Computed values

formula	space group	system	experiment	method	remark	result
GdBO3	P2_1/c	-	GdBO3 (C2/c): saturation moment per atom = 1.32 μB (powder, 2 K, magnetisation saturated in 9 T)	r2SCAN	-	magnetic moment 0.00 Bohr magnetons per atom
baddeleyite-type ScOF	-	-	-	Boltzmann equation in r2SCAN	-	orientationally averaged κ_lat at 300 K from r2SCAN 8 W m-1 K-1
ZrFeCo	Imma	-	-	PBE	-	ρ_calc 8.06 g/cm^3; ΔE vs. competing phases 7 meV/atom; crystal binding energy relative to isolated atoms 5.68 eV atom⁻¹; density of states at the Fermi level 1.17 per eV per atom
Na5MgSnSb	Pmmn	-	-	r2SCAN+rVV10	-	magnetic moment 0.00 Bohr magnetons per atom
PbZn(BO3)I	P3	-	-	at 0 K, r2SCAN	-	maximum rij^S 10.48 pm/V; clamped Pockels figure of merit n³r maximised over direction 70.9 pm/V; maximum clamped n³r/ε (ε along the applied field) 9.17 pm/V
TiPdGe	F-43m	pressure: 5 GPa	-	HSE03	-	calculated minimum direct energy gap 1.941 eV
CuThCl	P-3m1	-	-	optB86b-vdW	-	ρ_calc 7.41 g/cm^3; ΔE vs. competing phases 79 meV/atom; density of states at the Fermi level 0.84 per eV per atom
CsGeIBr2	P3_1	-	-	r2SCAN+rVV10	-	electron effective mass 0.30 m₀
LiZnN	F-43m	-	band gap = 1.91 eV (at an unstated temperature)	PBE0	-	calculated band-gap energy 2.46 eV
LiMoIr6	P-6m2	-	-	time-dependent r2SCAN	-	main peak position of the TDDFT energy-loss function 30.2 eV
C	R-3m	-	C (Fd-3m): volume = 5.67 Å³/atom (303 K, diffraction)	LDA	-	V/N 8.8 Å3/atom
TiCuAl	P3m1	(11-20) surface, 4.2 Å thick	-	LDA	doubtful: it includes the strain energy of another functional's geometry	specific surface energy 1.93 J/m2
Ca2Pt2Ag	Immm	-	-	r2SCAN	-	V/N 21.6 Å3/atom
BiSbTe3	Cm	-	BiSbTe3 (R-3m): hole mass = 0.14 m_e (single crystal, cyclotron mass, p-type metallic sample, Shubnikov-de Haas oscillations)	r2SCAN+D3(BJ)	-	directional harmonic mean hole mass ⟨1/mh*⟩⁻¹ 0.128 m₀; ΔE relative to the P21/m configuration 1.455 meV/atom
Ti2Cu	I4/mcm	-	-	r2SCAN	-	highest magnetic moment on any atom 0.57 μB; magnetization 0.00 T; absolute value of the spin polarization at EF 0.0 %; energy of the lowest non-ferromagnetic order relative to the ferromagnetic state -17 meV per magnetic atom
inverse perovskite Sc3AlN	-	-	-	r2SCAN	-	phonon-limited resistivity at 300 K along the most conductive direction (r2SCAN) 22.66 μΩ·cm; maximum-to-minimum directional resistivity ratio from the r²SCAN functional 1; r2SCAN electron-phonon resistivity at 77 K in the Ziman approximation 1.74 μΩ·cm; r2SCAN phonon-limited TCR at 300 K 0.418 % per K; r2SCAN Drude scattering time τ at 300 K 22.5 fs; unscreened plasma frequency ωp from the r²SCAN functional 3.10 eV